Computed values

KSmTe2 (R-3m), at 300 K | r2SCAN+rVV10 | lattice thermal conductivity along the a axis 3.5 W/(m·K) | lattice thermal conductivity κ$_l$ in the b direction 3.5 W/(m·K) | c-axis phonon thermal conductivity k$_{ph}$ 1.9 W/(m·K)
CsEuSiS$_4$ (P2$_1$2$_1$2$_1$, No. 19), temperature: 600 K | r2SCAN+rVV10 | lattice thermal conductivity (k$_L$) 0.50 W/(m·K) | lattice thermal conductivity κ$_{pure}$ of isotopically pure material 0.50 W/(m·K) | lattice thermal conductivity of a polycrystal with 100 nm grains 0.45 W/(m·K) | lattice thermal diffusivity α$_L$ 0.34 mm²/s | volumetric heat capacity at constant volume 1.46 MJ/(m³ K) | anharmonic linewidth/frequency (heat-capacity-weighted, %) 5.3
orthorhombic SrHfO$_3$ (Pnma, No. 62), temperature: 300 K | r2SCAN meta-GGA | lattice thermal conductivity along the a axis 4.6 W/(m·K) | lattice thermal conductivity κ$_l$ in the b direction 4.5 W/(m·K) | c-axis phonon thermal conductivity k$_{ph}$ 4.4 W/(m·K) [measured: thermal conductivity = 5.2 W/(m K) (at 300 K), thermal conductivity = 5.2 W/(m K) (orthorhombic perovskite, polycrystal, 298 K, corrected to full density)]
Li$_4$SeO$_5$ (C2/c, No. 15), temperature: 600 K | r2SCAN meta-GGA | lattice thermal conductivity (k$_L$) 4.0 W/(m·K) | lattice thermal conductivity κ$_{pure}$ of isotopically pure material 4.0 W/(m·K) | lattice thermal conductivity of a polycrystal with 100 nm grains 3.3 W/(m·K) | lattice thermal diffusivity α$_L$ 1.0 mm²/s | volumetric heat capacity at constant volume 3.90 MJ/(m³ K) | anharmonic linewidth/frequency (heat-capacity-weighted, %) 7.2
Rb$_2$Nb$_6$VCl$_{18}$ (R-3, No. 148), temperature: 600 K | r2SCAN+U | lattice thermal conductivity (k$_L$) 0.66 W/(m·K) | lattice thermal conductivity κ$_{pure}$ of isotopically pure material 0.67 W/(m·K) | lattice thermal conductivity of a polycrystal with 100 nm grains 0.58 W/(m·K) | lattice thermal diffusivity α$_L$ 0.38 mm²/s | volumetric heat capacity at constant volume 1.74 MJ/(m³ K) | anharmonic linewidth/frequency (heat-capacity-weighted, %) 4.3
GeTa$_2$O$_6$ (Cc, No. 9), temperature: 300 K | r2SCAN meta-GGA | lattice thermal conductivity along the a axis 4.1 W/(m·K) | lattice thermal conductivity κ$_l$ in the b direction 5.3 W/(m·K) | c-axis phonon thermal conductivity k$_{ph}$ 6.9 W/(m·K)
MgZn$_3$O$_4$ (Cm, No. 8), temperature: 600 K | r2SCAN meta-GGA | lattice thermal conductivity along the a axis 12 W/(m·K) | lattice thermal conductivity κ$_l$ in the b direction 14 W/(m·K) | c-axis phonon thermal conductivity k$_{ph}$ 11 W/(m·K)
Ba$_3$CoTa$_2$O$_9$ (P-3m1, No. 164), temperature: 600 K | r2SCAN+U | lattice thermal conductivity (k$_L$) 3.0 W/(m·K) | lattice thermal conductivity κ$_{pure}$ of isotopically pure material 3.0 W/(m·K) | lattice thermal conductivity of a polycrystal with 100 nm grains 2.5 W/(m·K) | lattice thermal diffusivity α$_L$ 1.0 mm²/s | volumetric heat capacity at constant volume 2.84 MJ/(m³ K) | anharmonic linewidth/frequency (heat-capacity-weighted, %) 3.8
CsKYb$_2$P$_2$ (P4mm, No. 99), temperature: 300 K | r2SCAN+rVV10 | lattice thermal conductivity (k$_L$) 0.94 W/(m·K) | lattice thermal conductivity κ$_{pure}$ of isotopically pure material 0.94 W/(m·K) | lattice thermal conductivity of a polycrystal with 100 nm grains 0.75 W/(m·K) | lattice thermal diffusivity α$_L$ 0.75 mm²/s | volumetric heat capacity at constant volume 1.25 MJ/(m³ K) | anharmonic linewidth/frequency (heat-capacity-weighted, %) 3.2
Ba$_3$Zr$_2$TiO$_9$ (P-3m1, No. 164), temperature: 600 K | r2SCAN meta-GGA | lattice thermal conductivity (k$_L$) 3.0 W/(m·K) | lattice thermal conductivity κ$_{pure}$ of isotopically pure material 3.0 W/(m·K) | lattice thermal conductivity of a polycrystal with 100 nm grains 2.7 W/(m·K) | lattice thermal diffusivity α$_L$ 1.1 mm²/s | volumetric heat capacity at constant volume 2.79 MJ/(m³ K) | anharmonic linewidth/frequency (heat-capacity-weighted, %) 7.0
InSnSe (P-3m1), at 600 K | r2SCAN+rVV10 (remark: metallic, and in good metals electrons carry most of the heat; the lattice part leaves out scattering by electrons, so may be too high) | lattice thermal conductivity (k$_L$) 1.8 W/(m·K) | lattice thermal conductivity κ$_{pure}$ of isotopically pure material 1.8 W/(m·K) | lattice thermal conductivity of a polycrystal with 100 nm grains 1.4 W/(m·K) | lattice thermal diffusivity α$_L$ 1.4 mm²/s | volumetric heat capacity at constant volume 1.30 MJ/(m³ K) | anharmonic linewidth/frequency (heat-capacity-weighted, %) 4.0
PtS2 (R-3m), at 600 K | r2SCAN+rVV10 | lattice thermal conductivity along the a axis 70 W/(m·K) | lattice thermal conductivity κ$_l$ in the b direction 70 W/(m·K) | c-axis phonon thermal conductivity k$_{ph}$ 1.4 W/(m·K)
W3MoSe8 (P-6m2), at 600 K | r2SCAN+rVV10 | lattice thermal conductivity (k$_L$) 18 W/(m·K) | lattice thermal conductivity κ$_{pure}$ of isotopically pure material 18 W/(m·K) | lattice thermal conductivity of a polycrystal with 100 nm grains 10 W/(m·K) | lattice thermal diffusivity α$_L$ 9.0 mm²/s | volumetric heat capacity at constant volume 1.96 MJ/(m³ K) | anharmonic linewidth/frequency (heat-capacity-weighted, %) 0.52
BaSrTe$_2$ (R-3m, No. 166), temperature: 300 K | r2SCAN+rVV10 | lattice thermal conductivity along the a axis 7.0 W/(m·K) | lattice thermal conductivity κ$_l$ in the b direction 7.0 W/(m·K) | c-axis phonon thermal conductivity k$_{ph}$ 7.3 W/(m·K)
Ba$_3$B$_2$N$_4$ (P2$_1$2$_1$2$_1$, No. 19), temperature: 300 K | r2SCAN meta-GGA | lattice thermal conductivity along the a axis 1.3 W/(m·K) | lattice thermal conductivity κ$_l$ in the b direction 0.98 W/(m·K) | c-axis phonon thermal conductivity k$_{ph}$ 0.89 W/(m·K)
double perovskite Ca$_2$InSbO$_6$, temperature: 600 K | r2SCAN meta-GGA | lattice thermal conductivity along the a axis 2.7 W/(m·K) | lattice thermal conductivity κ$_l$ in the b direction 2.7 W/(m·K) | c-axis phonon thermal conductivity k$_{ph}$ 2.8 W/(m·K)
MgNiW2O8 (P1), at 600 K | r2SCAN+U | lattice thermal conductivity (k$_L$) 2.7 W/(m·K) | lattice thermal conductivity κ$_{pure}$ of isotopically pure material 2.7 W/(m·K) | lattice thermal conductivity of a polycrystal with 100 nm grains 2.2 W/(m·K) | lattice thermal diffusivity α$_L$ 0.81 mm²/s | volumetric heat capacity at constant volume 3.33 MJ/(m³ K) | anharmonic linewidth/frequency (heat-capacity-weighted, %) 4.2
Li$_2$Ag$_2$TiS$_4$ (I-42m, No. 121), temperature: 300 K | r2SCAN meta-GGA | lattice thermal conductivity along the a axis 1.7 W/(m·K) | lattice thermal conductivity κ$_l$ in the b direction 1.7 W/(m·K) | c-axis phonon thermal conductivity k$_{ph}$ 1.4 W/(m·K)
La2Pd2O7 (Fd-3m), at 300 K | r2SCAN meta-GGA | lattice thermal conductivity (k$_L$) 8.5 W/(m·K) | lattice thermal conductivity κ$_{pure}$ of isotopically pure material 8.6 W/(m·K) | lattice thermal conductivity of a polycrystal with 100 nm grains 5.1 W/(m·K) | lattice thermal diffusivity α$_L$ 3.4 mm²/s | volumetric heat capacity at constant volume 2.48 MJ/(m³ K) | anharmonic linewidth/frequency (heat-capacity-weighted, %) 1.6
schafarzikite-type MnSb$_2$O$_4$, temperature: 300 K | r2SCAN+U | lattice thermal conductivity (k$_L$) 2.8 W/(m·K) | lattice thermal conductivity κ$_{pure}$ of isotopically pure material 2.8 W/(m·K) | lattice thermal conductivity of a polycrystal with 100 nm grains 2.2 W/(m·K) | lattice thermal diffusivity α$_L$ 1.4 mm²/s | volumetric heat capacity at constant volume 2.04 MJ/(m³ K) | anharmonic linewidth/frequency (heat-capacity-weighted, %) 2.5
ilmenite-type MnVO$_3$ (P-1, No. 2), temperature: 300 K | r2SCAN+U | lattice thermal conductivity (k$_L$) 8.0 W/(m·K) | lattice thermal conductivity κ$_{pure}$ of isotopically pure material 8.0 W/(m·K) | lattice thermal conductivity of a polycrystal with 100 nm grains 5.3 W/(m·K) | lattice thermal diffusivity α$_L$ 2.7 mm²/s | volumetric heat capacity at constant volume 3.01 MJ/(m³ K) | anharmonic linewidth/frequency (heat-capacity-weighted, %) 2.3
GaVO$_4$ (C2/m, No. 12), temperature: 300 K | r2SCAN meta-GGA | lattice thermal conductivity (k$_L$) 5.2 W/(m·K) | lattice thermal conductivity κ$_{pure}$ of isotopically pure material 5.2 W/(m·K) | lattice thermal conductivity of a polycrystal with 100 nm grains 3.7 W/(m·K) | lattice thermal diffusivity α$_L$ 2.0 mm²/s | volumetric heat capacity at constant volume 2.67 MJ/(m³ K) | anharmonic linewidth/frequency (heat-capacity-weighted, %) 4.3
Na$_2$BeF$_4$ (P2$_1$/c, No. 14), temperature: 300 K | r2SCAN meta-GGA | lattice thermal conductivity along the a axis 1.5 W/(m·K) | lattice thermal conductivity κ$_l$ in the b direction 1.2 W/(m·K) | c-axis phonon thermal conductivity k$_{ph}$ 1.4 W/(m·K)
SrV2(P2O7)2 (P-1), at 300 K | r2SCAN+U | lattice thermal conductivity (k$_L$) 2.7 W/(m·K) | lattice thermal conductivity κ$_{pure}$ of isotopically pure material 2.7 W/(m·K) | lattice thermal conductivity of a polycrystal with 100 nm grains 2.4 W/(m·K) | lattice thermal diffusivity α$_L$ 1.3 mm²/s | volumetric heat capacity at constant volume 2.15 MJ/(m³ K) | anharmonic linewidth/frequency (heat-capacity-weighted, %) 2.2
Mg$_2$ZnF$_6$ (Pnnm, No. 58), temperature: 300 K | r2SCAN meta-GGA | lattice thermal conductivity along the a axis 4.8 W/(m·K) | lattice thermal conductivity κ$_l$ in the b direction 8.2 W/(m·K) | c-axis phonon thermal conductivity k$_{ph}$ 7.4 W/(m·K)
Cd$_5$TeS$_4$ (I-4m2, No. 119), temperature: 300 K | r2SCAN+rVV10 | lattice thermal conductivity along the a axis 4.0 W/(m·K) | lattice thermal conductivity κ$_l$ in the b direction 4.0 W/(m·K) | c-axis phonon thermal conductivity k$_{ph}$ 2.4 W/(m·K)
Y$_2$BiIrO$_8$ (Cmmm, No. 65), temperature: 600 K | r2SCAN meta-GGA | lattice thermal conductivity (k$_L$) 6.5 W/(m·K) | lattice thermal conductivity κ$_{pure}$ of isotopically pure material 6.5 W/(m·K) | lattice thermal conductivity of a polycrystal with 100 nm grains 4.8 W/(m·K) | lattice thermal diffusivity α$_L$ 2.3 mm²/s | volumetric heat capacity at constant volume 2.83 MJ/(m³ K) | anharmonic linewidth/frequency (heat-capacity-weighted, %) 3.4
TlTaWO$_6$ (Ima2, No. 46), temperature: 300 K | r2SCAN meta-GGA | lattice thermal conductivity (k$_L$) 1.5 W/(m·K) | lattice thermal conductivity κ$_{pure}$ of isotopically pure material 1.5 W/(m·K) | lattice thermal conductivity of a polycrystal with 100 nm grains 1.5 W/(m·K) | lattice thermal diffusivity α$_L$ 0.75 mm²/s | volumetric heat capacity at constant volume 2.04 MJ/(m³ K) | anharmonic linewidth/frequency (heat-capacity-weighted, %) 7.6
FeIn(BO3)2 (R-3), at 600 K | r2SCAN+U | lattice thermal conductivity (k$_L$) 6.7 W/(m·K) | lattice thermal conductivity κ$_{pure}$ of isotopically pure material 6.8 W/(m·K) | lattice thermal conductivity of a polycrystal with 100 nm grains 4.8 W/(m·K) | lattice thermal diffusivity α$_L$ 1.8 mm²/s | volumetric heat capacity at constant volume 3.60 MJ/(m³ K) | anharmonic linewidth/frequency (heat-capacity-weighted, %) 2.4
BaSr$_2$S$_3$ (Immm, No. 71), temperature: 300 K | r2SCAN+rVV10 | lattice thermal conductivity along the a axis 6.3 W/(m·K) | lattice thermal conductivity κ$_l$ in the b direction 6.3 W/(m·K) | c-axis phonon thermal conductivity k$_{ph}$ 5.5 W/(m·K)
ZnGaON (Pmc2$_1$, No. 26), temperature: 600 K | r2SCAN meta-GGA | lattice thermal conductivity along the a axis 19 W/(m·K) | lattice thermal conductivity κ$_l$ in the b direction 14 W/(m·K) | c-axis phonon thermal conductivity k$_{ph}$ 17 W/(m·K)
CaLa2F8 (C2/m), at 300 K | r2SCAN meta-GGA | lattice thermal conductivity along the a axis 1.7 W/(m·K) | lattice thermal conductivity κ$_l$ in the b direction 2.4 W/(m·K) | c-axis phonon thermal conductivity k$_{ph}$ 2.0 W/(m·K)